Calculated properties

r²SCAN gives the Ru-Cu compound RuCu8 (I4/mmm, #139) (P = 12 GPa) a cell parameter a of 7.506 Å, a unit cell dimension c of 3.543 Å, a ρ_calc of 10.14 g/cm3, an average nearest-neighbor distance of 2.465 Å, a shortest Ru–X distance (X in the first shell) of 2.523 Å and a d_max from Ru to its first coordination shell of 2.528 Å.
RPBE gives wurtzite GaN (P63mc) a cell parameter a of 3.244 Å and a unit cell dimension c of 5.282 Å. Measurements on it find a = 3.19, c = 5.189 Å (wurtzite, 298 K).
r²SCAN predicts that CsSrCO3F (P-6m2) (+0.75% biaxial strain in the (11-20) plane) has a cell parameter a of 5.387 Å, a unit cell dimension c of 4.981 Å, a ρ_calc of 3.999 g/cm3, an average nearest-neighbor distance of 1.887 Å, a shortest C–X distance (X in the first shell) of 1.288 Å and a d_max from C to its first coordination shell of 1.290 Å.
GGA-PBE gives the zirconium manganese antimonide Zr2Mn3Sb4 (P2/m, #10) a cell parameter a of 8.964 Å, a b-axis lattice constant of 3.954 Å, a unit cell dimension c of 10.88 Å and a ∠(a, c) of the conventional cell of 90.40 deg.
r²SCAN predicts that the Ca_Sr defect in strontium copper chromium arsenide SrCuCrAs2 (I-4m2, #119) (1/5 substitution) has a cell parameter a of 4.043 Å, a unit cell dimension c of 12.40 Å, an average nearest-neighbor distance at the 8-coordinate dopant site of 3.299 Å and a volume change per atom of -1.254 %.
r²SCAN predicts that Sr2LuBiO6 (C2/m) has a cell parameter a of 10.18 Å, a b-axis lattice constant of 5.908 Å and a unit cell dimension c of 5.930 Å.
r²SCAN gives YBO2Se (Cmc21, #36) a cell parameter a of 5.632 Å, a b-axis lattice constant of 16.48 Å and a unit cell dimension c of 4.183 Å. Experiment gives it a = 5.662, b = 16.586 Å (on the paper's own axes).
rev-vdW-DF2 predicts that the scandium germanide Sc5Ge3 (P63/mcm, #193) has a cell parameter a of 7.912 Å and a unit cell dimension c of 5.857 Å. Experimentally, it has a = 7.94, c = 5.88 Å (hexagonal).
GGA-PBE gives chalcopyrite-type zinc germanium phosphide a cell parameter a of 5.502 Å and a unit cell dimension c of 10.843 Å. Measurements on it find a = 5.465 Å.
r2SCAN+rVV10 predicts that PtSnSeS2 (C2/m, #12) (under biaxial strain of -2.25% in the (010) plane) has a cell parameter a of 14.75 Å, a b-axis lattice constant of 3.663 Å, a unit cell dimension c of 9.375 Å, a ρ_calc of 6.422 g/cm3, an average nearest-neighbor distance of 2.388 Å and a shortest S–X distance (X in the first shell) of 2.344 Å.
HSE gives Cu4Zn2SnGeSe8 (C2, #5) (remark: doubtful: the cell may not be fully relaxed) a cell parameter a of 8.042 Å, a b-axis lattice constant of 11.28 Å, a unit cell dimension c of 8.049 Å, a ρ_calc of 5.497 g/cm3 and an average nearest-neighbor distance of 2.433 Å.
HSE gives the N_O defect (site 1 of 3) in barium lutetium oxide Ba2Lu2O5 (Ima2, #46) (1/20 substitution) a cell parameter a of 16.59 Å, a b-axis lattice constant of 6.320 Å, a unit cell dimension c of 6.153 Å, an average nearest-neighbor distance at the 2-coordinate dopant site of 2.217 Å and a volume change per atom of 0.331 %.
r²SCAN gives 1T-palladium ditelluride (uniaxially strained by -0.75% along [0001]) a cell parameter a of 4.074 Å, a unit cell dimension c of 5.218 Å, a ρ_calc of 8.006 g/cm3, an average nearest-neighbor distance of 2.719 Å, a shortest Te–X distance (X in the first shell) of 2.719 Å and a d_max from Te to its first coordination shell of 2.719 Å. When unstrained PdTe2 (Cd(OH)2 (C6) type, P-3m1) is measured, the density is 8.3 g/cm³ (single crystal, X-ray density). When unstrained PdTe2 (hexagonal, P-3m1) is measured, a = 4.04, c = 5.11 Å.
r²SCAN gives PdNiGe (P4/nmm) (+0.5% uniaxial strain along [110]) a cell parameter a of 3.617 Å, a unit cell dimension c of 6.203 Å, a ρ_calc of 9.731 g/cm3, an average nearest-neighbor distance of 2.391 Å, a shortest Ni–X distance (X in the first shell) of 2.358 Å and a d_max from Ni to its first coordination shell of 2.565 Å. Experimentally, unstrained PdNiGe (PbFCl type, P4/nmm) has a = 3.595, c = 6.272 Å (X-ray diffraction) and a density of 9.74 g/cm³ (X-ray density, X-ray diffraction).
r²SCAN gives the Ta-Fe-Pt-Pd compound TaFePtPd (I-4m2, #119) (under biaxial strain of +2% in the (001) plane) a cell parameter a of 3.934 Å, a unit cell dimension c of 7.780 Å, a ρ_calc of 14.85 g/cm3, an average nearest-neighbor distance of 2.766 Å, a shortest Fe–X distance (X in the first shell) of 2.766 Å and a d_max from Fe to its first coordination shell of 2.781 Å.
rev-vdW-DF2 predicts that the tin platinum sulfide SnPtS4 (P3m1, #156) has a cell parameter a of 3.621 Å, a unit cell dimension c of 11.15 Å, a ρ_calc of 5.800 g/cm3, an average nearest-neighbor distance of 2.493 Å, a shortest Pt–X distance (X in the first shell) of 2.411 Å and a d_max from Pt to its first coordination shell of 2.415 Å.
GGA-PBE predicts that rocksalt lanthanum monotelluride has a cell parameter a of 6.487 Å. When it is measured, a = 6.436 Å (diffraction).
r²SCAN gives the rubidium gallium bismuth hydride RbGaBiH (P3m1, #156) a cell parameter a of 4.513 Å, a unit cell dimension c of 6.312 Å, a ρ_calc of 5.447 g/cm3 and an average nearest-neighbor distance of 2.200 Å.
GGA-PBEsol predicts that the Ce_Eu defect in EuCuOSe (P4/nmm, #129) (1/8 substitution) has a cell parameter a of 3.925 Å, a unit cell dimension c of 8.670 Å, an average nearest-neighbor distance at the 4-coordinate dopant site of 2.177 Å and a volume change per atom of -0.557 %.
r²SCAN predicts that the silver chromium telluride AgCrTe2 (Cm, #8) (remark: not the ground state) has a cell parameter a of 7.013 Å, a b-axis lattice constant of 4.081 Å, a unit cell dimension c of 7.702 Å, a ρ_calc of 6.572 g/cm3, an average nearest-neighbor distance of 2.732 Å and a ∠(a, c) of the conventional cell of 107.9 deg.
r²SCAN gives Cd4HgS4Te (Cm, #8) a cell parameter a of 14.13 Å, a b-axis lattice constant of 4.274 Å, a unit cell dimension c of 10.43 Å, a ρ_calc of 5.510 g/cm3, an average nearest-neighbor distance of 2.581 Å and a ∠(a, c) of the conventional cell of 119.9 deg.
r²SCAN gives SbNiF6 (R-3, #148) (P = 4.5 GPa) a cell parameter a of 4.874 Å, a unit cell dimension c of 14.09 Å, a ρ_calc of 5.061 g/cm3, an average nearest-neighbor distance of 1.976 Å, a shortest Ni–X distance (X in the first shell) of 1.970 Å and a d_max from Ni to its first coordination shell of 1.970 Å.
r²SCAN gives the tantalum tungsten titanium carbide Ta3WTi2C6 (P-3m1, #164) (uniaxially strained by +1% along [11-20]) a cell parameter a of 3.120 Å, a unit cell dimension c of 15.19 Å, a ρ_calc of 11.53 g/cm3, an average nearest-neighbor distance of 2.191 Å, a shortest Ti–X distance (X in the first shell) of 2.185 Å and a d_max from Ti to its first coordination shell of 2.210 Å.
r2SCAN+D3(BJ) predicts that α-arsenic (uniaxially strained by +1% along [1-100]) has a cell parameter a of 3.781 Å, a unit cell dimension c of 10.57 Å, a ρ_calc of 5.744 g/cm3, an average nearest-neighbor distance of 2.511 Å, a shortest As–X distance (X in the first shell) of 2.511 Å and a d_max from As to its first coordination shell of 2.527 Å. Experiment gives unstrained As (arsenic structure, R-3m) a = 3.76, c = 10.555 Å (299 K, X-ray diffraction). Experiment gives unstrained As (grey, trigonal, R-3m) a density of 5.73 g/cm³ (298 K).